DFT results

Crystal, Space group, System, Functional, Remark, Result, experiment
K₃H, P3̄m1, -, GGA-PBEsol, -, electron-phonon resistivity at 300 K 18.9 μΩ-cm, -
CsB₆S₃, R3̄, -, GGA-PBE, -, density ρ 3.55 g/cc; E_coh per atom 4.96 eV per atom; total density of states (TDOS) at EF 0.02 per eV per atom, -
GdS₂ (gadolinium disulfide), P2₁/c, -, r2SCAN+rVV10, -, calculated direct gap Eg^dir 1.34 eV, -
GaYN₂, P3m1, -, GGA-PBEsol, without LO-TO splitting, highest Γ-point phonon frequency 630 cm⁻¹, -
cuprite dicopper oxide, -, temperature: 300, "Boltzmann equation in PET-MAD, on a structure that the potential relaxed and DFT didn't", -, "relative coherence contribution to the lattice thermal conductivity at 300 K (BTE, machine-learned potential) 6 %; relative weight of the four-phonon channel in the scattering of phonons that carry heat, from MLIP-based Boltzmann transport at 300 K 32 %; mean free path above which phonons carry half of the heat at 300 K (Boltzmann transport, machine-learned potential) 6.3 nm", -
AlB2-type holmium diboride, -, -2% (0001) biaxial strain, GGA-PBE, -, net magnetic moment μ 1.25 μ_B/atom, "HoB2 (P6/mmm): net moment 3 μB/atom (in a field of 5 T, at 2 K, by magnetisation, on a single crystal)"
zincblende boron monophosphide, -, -, HSE, -, calculated direct band gap 4.390 eV, "BP (F-43m): smallest direct gap 4.25 eV (film, photo- and electroreflectance)"
MoAlBeO₄, Pnma, -, r2SCAN+U, -, calculated energy gap 4.05 eV, -
ZnRa₂F₆, Fm3̄m, -, "HSE06, of the electrons alone, at long wavelengths", -, optical birefringence 0.000; index of refraction (n) 1.560, -
RhRu₃, Pm3̄m, -, MACE-MPA-0 (machine-learned potential), -, shear sound speed (polycrystalline) 4.124 km s⁻¹; θD from elastic constants 564.6 K, -
Dy3Hg2TlSn2, Cmcm, -, "a learned potential, quasi-harmonic to first order, on a structure that the potential relaxed and DFT didn't", -, coefficient of linear thermal expansion parallel to c at 300 K (machine learning force field) 12.0 10⁻⁶/K, -
KReO4(CO2), C2, -, r²SCAN, -, density ρ 2.90 g/cc; E_coh per atom 5.40 eV per atom, -